When MnCdB4H16 (Cmm2) is calculated with WC, the largest spin moment on one atom is 4.332 μB.
We ran r2SCAN meta-GGA on NaVOH3 (P-1) (on the lattice of NaNbOH3) and found that its largest spin moment on one atom is 0.802 μB.
We ran DFT (PBEsol) on a two-dimensional (2D) nanosheet of chromium sulfide bromide and found that its largest spin moment on one atom is 2.722 μB.
We ran HSEsol on a two-dimensional (2D) nanosheet of chromium(III) chloride (on the lattice of CrBr3) and found that its largest spin moment on one atom is 2.985 μB.
When ilmenite-type manganese metastannate (+1.5% uniaxial strain along [1-100], other dimensions held) is calculated with DFT (PBEsol), the largest spin moment on one atom is 4.312 μB, the energy relative to the unstrained cell is 2.050 meV/atom and the uniaxial stress, positive in tension is 3.941 GPa.
When La2LuFeO6 (P4/mmm) (at 5 GPa) is calculated with HSE06 hybrid DFT, the largest spin moment on one atom is 2.513 μB.
When a substitutional Fe impurity at the In site (Fe_In) in zinc blende indium arsenide (F-43m) (1 in 16) is calculated with r2SCAN meta-GGA, the largest spin moment on one atom is 3.425 μB.
We ran DFT (PBEsol) on rutile-type cobalt(II) fluoride (-4.5% biaxial strain in the (001) plane) and found that its largest spin moment on one atom is 2.554 μB and its mean in-plane stress, positive in tension is -7.914 GPa. In the lab, unstrained CoF2 (rutile, P42/mnm) shows an ordered moment of 2.57 μB (powder, for Co, neutron diffraction).
When potassium hexafluoromolybdate(III) (Fm-3m) (at 5 GPa) is calculated with HSE06@PBE, the largest spin moment on one atom is 2.440 μB.
When ZrNiGe (F-43m) (on the lattice of TiNiGe) is calculated with WC, the largest spin moment on one atom is 0.000 μB.
When Ca2YFe3O8 (P4/mmm) is calculated with PBE+U, the largest spin moment on one atom is 4.170 μB.
We ran HSE06 hybrid DFT on AlVSe4 (P2/m) and found that its largest spin moment on one atom is 1.272 μB.
We ran DFT (PBE) on CuFeC2O6 (R-3) (-2.25% biaxial strain in the (0001) plane) and found that its largest spin moment on one atom is 3.802 μB, its energy relative to the unstrained cell is 8.203 meV/atom and its mean in-plane stress, positive in tension is -5.614 GPa.